ZrV2B6 in #191 by r2SCAN -> net magnetic moment 0.0 μB/atom
CaSb2Te4 in #166 by HSE06 -> calculated band gap 0.7 eV
Zn4Al in #166 by r2SCAN -> resistivity at 300 K of a square wire 8 nm wide in r2SCAN, with any correction for spin-orbit coupling 10.9 μΩ cm, Drude lifetime of the electrons at 300 K in r2SCAN, with any correction for spin-orbit coupling 8.6 fs, phonon-limited resistivity at 77 K by Ziman's formula in r2SCAN, with any correction for spin-orbit coupling 0.98 μΩ cm, plasma energy in r2SCAN, with any correction for spin-orbit coupling 10.38 eV, rise of the phonon-limited resistivity with temperature at 300 K 0.354 % per K, ratio of the highest to the lowest resistivity by direction in r2SCAN, with any correction for spin-orbit coupling 1.28
Mg2NiCu5 in #123 by r2SCAN -> wavelength (dip in reflectance) 400 nm, reflectance (dip in reflectance) 44 %
Rb3LaSc2Te6 in #12 by r²SCAN+rVV10 -> band centre from the valence band top (filled shells, Sc 3d) -1.78 eV, electrons per atom (filled shells, Te 5s) 1.8, band centre from the valence band top (filled shells, Te 5s) -10.07 eV, electrons per atom (filled shells, Te 5p) 4.9, band centre from the valence band top (filled shells, Te 5p) -1.70 eV
CdI2-type SiS2, [11-20] axis strained uniaxially by -1% by HSE06+BSE -> binding energy of the lowest direct exciton 0.349 eV
MgCdZnHgTe4 in #25 by PBEsol -> formation energy -0.4 eV/atom
In4Sb3Se in I-42m by r²SCAN+rVV10 -> unscreened plasma energy of free electrons 2.89 eV, least unscreened plasma energy over polarisations 2.34 eV, lowest plasmon 1.10 eV, width of clear window above plasmon 0.00 eV, sunlight absorbed by an opaque piece 65 %, daylight through a 10 nm film 41 %
B-Nb2O5, electrons by HSE06 with spin–orbit coupling -> Seebeck coefficient at 300 K (doping 1e+18 per cm³) -625 μV/K, Seebeck coefficient at 300 K (doping 1e+19 per cm³) -428 μV/K, Seebeck coefficient at 300 K (doping 1e+20 per cm³) -236 μV/K, Seebeck coefficient at 300 K (doping 1e+21 per cm³) -90 μV/K
YFe4Si in #65, (001) facet, terminated by Fe2Si over YFe2 and, on the other side, terminated by YFe2 over Fe2Si by r2SCAN -> mean surface energy 2.14 J/m², mean tensile surface stress averaged over directions 1.6 N/m
Sr2Au3Al6 in P-62m by r2SCAN -> unscreened plasma energy of free electrons 3.79 eV, least unscreened plasma energy over polarisations 3.19 eV, lowest plasmon 13.05 eV, plasmonic quality −ε1/ε2 at 633 nm 0.64, sunlight absorbed by an opaque piece 35 %, daylight through a 10 nm film 32 %
MgFeVO4 in #76 by r²SCAN+U -> formation energy -2.4 eV/atom
CoB in Pnma by revPBE+D3 -> volume 7 Å³/atom; vs expt.: volume = 7.86 Å³/atom (diffraction)
CeBiOSe2 in P4/nmm by r2SCAN -> sizes of spin moments (with spin-orbit coupling, Ce) 0.77 μB
Ba3Pt2ZrO9 in P63/mmc, electrons by r²SCAN with spin–orbit coupling (remark: The electrons are so heavy that they may hop rather than move in bands, which the calculation assumes) -> Seebeck coefficient at 600 K (doping 1e+18 per cm³) -812 μV/K, Seebeck coefficient at 600 K (doping 1e+19 per cm³) -613 μV/K, Seebeck coefficient at 600 K (doping 1e+20 per cm³) -416 μV/K, Seebeck coefficient at 600 K (doping 1e+21 per cm³) -222 μV/K
NaBeP in #194 by r²SCAN+rVV10 -> volume 17 Å³/atom
Cs3PaPu2Te6 in C2/m by r²SCAN+rVV10 -> mean Bader basin volume (Cs) 40.7 Å³, mean Bader basin volume (Pa) 24.0 Å³, mean Bader basin volume (Pu) 24.6 Å³, mean Bader basin volume (Te) 49.2 Å³
Na2AcNpO6 in #14 by r2SCAN -> calculated least direct gap with spin-orbit coupling 0.96 eV
BaPdAs2 in Cmcm by optB88-vdW -> volume 25 Å³/atom
Se2O5 in #14, (001) facet, terminated by O over O and Se, from the bulk band edges by r²SCAN+rVV10 -> surface electron affinity 4.7 eV
Ge3SiO8 in #154, interstitial germanium (Ge(i)) by r²SCAN with HSE06 band edges (remark: further charges may be stable) -> zero phonon line (hole capture at charge 0) 3.16 eV, relaxation energy (hole capture at charge 0) 0.93 eV, mean phonon energy (hole capture at charge 0) 64 meV, classical barrier to nonradiative capture (hole capture at charge 0) 1.35 eV, emission peak if radiative (hole capture at charge 0) 2.24 eV, emission width at 300 K (hole capture at charge 0) 0.62 eV
ZrAuIn in #216, same cell size and shape as TiAuIn by HSE06 -> calculated band gap 0.8 eV
ScCrO4 in #63 by HSE06 -> largest spin moment on one atom 0.949 μB
Ca2Ge(100) [Pnma]/Ba3V2O8(0001) [R-3m] by r²SCAN+rVV10 with HSE06 band edges -> valence offset (film less substrate) 4.94 eV, conduction offset (film less substrate) 0.29 eV
Al8AsN7 in #216 by r²SCAN+rVV10 -> hole mass (harmonic mean over directions) 0.476 m_e
spinel ZnSc2Se4 by G0W0@r²SCAN (with r²SCAN's spin-orbit coupling added) -> calculated excess of the least direct gap over the band gap by G0W0 with spin-orbit coupling 0.00 eV
Mn2ZnC in #194, (10-10) facet, 7.3 Å thick by MACE-MPA-0 (machine-learned potential) -> surface energy 2.3 J/m2
KYSe2 in C2/m by r2SCAN -> static dielectric constant 11
LiMg4Os2H13 in #194, zinc incorporated on the lithium sublattice (Zn(Li)), chemical potentials set by the host's decomposition products by r²SCAN with HSE06 band edges -> formation energy with Fermi level at valence band top (charge +1) -1.25 eV, formation energy with Fermi level at valence band top (charge -1) 5.78 eV
RbKP3 in #69 by G0W0 with spin-orbit coupling -> calculated band gap 2.0 eV
C8H4ClN2OTl in #14 by r²SCAN+rVV10 -> bulk modulus 14 GPa
Ca3AsP in #14, holes by r²SCAN with spin–orbit coupling (remark: The undoped crystal's own electrons and holes change the coefficient by 10 μV/K or more up to 10¹⁸ per cm³ at 900 K, and the second set's often at heavier doping and lower temperature too. Those values hang on the gap, and on giving electrons and holes the same relaxation time. r2SCAN usually makes a gap too narrow. HSE06 gives these bands a gap of 1.48 eV) -> Seebeck coefficient at 600 K (doping 1e+18 per cm³) 663 μV/K, Seebeck coefficient at 600 K (doping 1e+19 per cm³) 466 μV/K, Seebeck coefficient at 600 K (doping 1e+20 per cm³) 274 μV/K, Seebeck coefficient at 600 K (doping 1e+21 per cm³) 126 μV/K